DFT results

When cubic Gd2Ge2O7 (temp. 300 K) is calculated with r2SCAN, the median phonon MFP for thermal transport is 56 nm, the median vg of heat-carrying phonons is 3.5 km/s and the median τph (heat carriers) is 11 ps.
When TiCu2P in I41/amd is calculated with r2SCAN, the shear modulus is 74.9 GPa, the modulus of elasticity is 195 GPa, the Poisson ratio (ν) is 0.31, the mass density is 6.73 g cm⁻³, the hydrostatic bulk modulus is 168 GPa and the elastic anisotropy index Aᵁ is 0.48.
When VP3 in Imm2 is calculated with r2SCAN, the electronic DOS at the Fermi energy is 0.071 per eV per atom.
When MnFe6B2 in Immm is calculated with r2SCAN, the per-atom electron population of the occupied Mn(3d) states is 5.9, the mean energy of the filled manganese 3d states measured from the Fermi level is -1.97 eV, the per-atom electron population of the occupied Fe(3d) states is 6.7, the mean energy of the filled iron 3d states measured from the Fermi level is -2.77 eV, the per-atom electron population of the occupied B(2p) states is 2.9 and the mean energy of the filled boron 2p states measured from the Fermi level is -4.73 eV.
We ran r2SCAN on rock-salt ThC in Fm-3m and found that its bulk resistivity at room temperature is 53.0 micro-ohm cm. Experimentally, ThC (Fm-3m) has a resistivity of 25 μΩ cm (NaCl type, 298 K).
When Sc5Ir4Sn in P4/mmm is calculated with r2SCAN, the single-crystal elastic constant C11 is 262 GPa, the single-crystal elastic constant C12 is 69.3 GPa, the single-crystal elastic constant C13 is 81.2 GPa, the single-crystal elastic constant C33 is 203 GPa, the single-crystal elastic constant C44 is 45.9 GPa and the single-crystal elastic constant C66 is 60.0 GPa.
We ran r²SCAN+rVV10 on RaSr2As2 in P-3m1 and found that its E_hull is 0.0 meV per atom, its atomization energy per atom is 3.64 eV/atom, its mass density is 4.90 g cm⁻³ and its formation energy with SOC is -1.309 eV/atom.
When NaAuTe in P63/mmc is calculated with r2SCAN, the atomic volume is 26.6 Å³/atom. Experiment gives it a volume of 25.54 Å³/atom (diffraction).
When La3Mg3IrAu2 in P-62m is calculated with r2SCAN, the Vzz at the La nucleus is -3.91 ×10²¹ V/m², the absolute value of eQV_zz/h at the lanthanum nucleus is 19.5 MHz, the highest La NQR frequency is 4.09 MHz, the Vzz at the Mg nucleus is 1.08 ×10²¹ V/m² and the asymmetry parameter of the electric field gradient at Mg is 0.45.
When the (100) surface of YNiAl4 in Cmcm (ending in YNiAl4 over YNiAl4) is calculated with r2SCAN, the vacuum work function is 4.20 eV.
When Rb3SrPb2F9 in P-3m1 is calculated with r2SCAN, the density of states effective mass for electrons is 0.92 m_e, the effective conduction band density of states (300 K) is 2.2e+19 cm⁻³, the energy offset of the second conduction band from the first is 0.70 eV, the mh* is 1.1 m_e, the mh* (DOS) is 1.0 m_e and the valence-band effective DOS at 300 K is 2.5e+19 cm⁻³.
We ran r2SCAN on ZrTi2NiPd3As4 in Pm and found that its (ρλ)_max (worst transport axis) is 212 ×10⁻¹⁶ Ω m².
We ran r²SCAN with HSE06 band edges on a Bi-site vacancy (V_Bi) in Bi3SbO7 in P-1 (2i, frac. coords. 0.26 0.54 0.37, growth conditions minimizing the defect's E_form) and found that its E_f(q = -3, EF = E_VBM) is 6.57 eV.
When a rhombohedral Al2O3 (0001)/rhombohedral Ba3As2O8 (0001) heterostructure is calculated with r²SCAN+rVV10 with HSE06 band edges, the VBO (Al2O3 − Ba3As2O8) is 0.131 eV and the CBO (Al2O3 − Ba3As2O8) is 2.06 eV.
When CuV6O15 in P-1 is calculated with r²SCAN+U, the average Cu Bader charge is 1.16 e, the average V Bader charge is 2.29 e and the average O Bader charge is -0.99 e.
We ran r2SCAN on ZnS in P3m1 and found that its Raman shift of the strongest line is 273 cm-1, its area percentage of the strongest Raman peak is 36, its absolute Raman scattering efficiency of the strongest line is 13 ×10⁻⁹ per cm per sr, its sum of the scattering efficiencies of all Raman lines is 37 ×10⁻⁹ per cm per sr and its isotropic average of the electronic dielectric tensor is 5.42. When ZnS (zincblende, F-43m) is measured, the electronic permittivity is 5.07.
When Ca2Zr7O16 in R-3 is calculated with r2SCAN, the specific heat capacity at 300 K is 0.502 J/(g K).
When K5NaO2Cl2 in Amm2 is calculated with r²SCAN+rVV10, the effective mass of electrons along the crystallographic b axis is 0.43 m_e, the electron effective mass me* along the a direction is 0.44 m_e and the conduction-band effective mass along c is 0.45 m_e.
We ran r2SCAN on CrFe2Pt9 in P4/mmm and found that its chromium 3d density of states at the Fermi energy per eV per chromium atom is 1.13, its iron 3d density of states at the Fermi energy per eV per iron atom is 0.60 and its platinum 5d density of states at the Fermi energy per eV per platinum atom is 0.88.
We ran r2SCAN on BaSrPdSi3 in Fmmm and found that its shear modulus is 39.0 GPa, its modulus of elasticity is 97.7 GPa, its Poisson ratio (ν) is 0.25, its mass density is 4.68 g cm⁻³, its hydrostatic bulk modulus is 64.3 GPa and its elastic anisotropy index Aᵁ is 0.34.
We ran HSE06 on Rb2NbNiS4 in Fddd and found that its theoretical Eg (direct) is 2.67 eV.
We ran PBEsol on Cd2HgZn2Se5 in R3m and found that its atomic volume is 26.0 Å³/atom.
When BaW2TeO9 in P21 is calculated with r2SCAN, the single-crystal elastic constant C11 is 87.4 GPa, the single-crystal elastic constant C12 is 41.1 GPa, the single-crystal elastic constant C13 is 31.7 GPa, the single-crystal elastic constant C22 is 142 GPa, the single-crystal elastic constant C23 is 50.2 GPa and the single-crystal elastic constant C33 is 117 GPa.
When AgSi3As5 in P63mc is calculated with r²SCAN+rVV10, the formation enthalpy is 0.03 eV/atom.
When Y2HfCo2 in Immm is calculated with r2SCAN, the yttrium 4d density of states at the Fermi energy per eV per yttrium atom is 0.59, the hafnium 5d density of states at the Fermi energy per eV per hafnium atom is 0.99 and the cobalt 3d density of states at the Fermi energy per eV per cobalt atom is 0.60.
When LuNi4Au in F-43m is calculated with r2SCAN, the interband imaginary permittivity ε″ at 3 eV is 7.8 and the interband imaginary permittivity ε″ at 5 eV is 6.4.
We ran r2SCAN on ScAm2TaO6 in P21/c and found that its E_hull is 0.0 meV per atom, its atomization energy per atom is 6.70 eV/atom, its mass density is 10.28 g cm⁻³ and its formation energy with SOC is -3.317 eV/atom.
When Ba2Ag3AuGa4 in P-4m2 is calculated with r2SCAN, the mean Bader basin volume V_Bader of Ba is 26.5 Å^3, the mean Bader basin volume V_Bader of Ag is 24.3 Å^3, the mean Bader basin volume V_Bader of Au is 26.9 Å^3 and the mean Bader basin volume V_Bader of Ga is 20.3 Å^3.
We ran r2SCAN on BaZnGaGe2 in I-4m2 and found that its average Ba Bader charge is 1.26 e, its average Zn Bader charge is 0.08 e, its average Ga Bader charge is -0.02 e and its average Ge Bader charge is -0.66 e.
We ran r2SCAN on Mo12Ge3Si in Pmmm and found that its color coordinate L* is 81, its CIELAB red-green coordinate a* is -1, its yellowness (b*) is -2 and its C*ab is 2.
When AcBiCr2O6 in R3 is calculated with HSE06, the theoretical Eg (direct) is 3.84 eV and the theoretical electronic band gap Eg with SOC included is 3.35 eV.
We ran r²SCAN+SOC on free holes in Y2Hf2O7 pyrochlore and found that its thermopower S with 1e+18 carriers/cm³ at 900 K is 798 μV K⁻¹, its thermopower S with 1e+19 carriers/cm³ at 900 K is 599 μV K⁻¹, its thermopower S with 1e+20 carriers/cm³ at 900 K is 402 μV K⁻¹ and its thermopower S with 1e+21 carriers/cm³ at 900 K is 210 μV K⁻¹.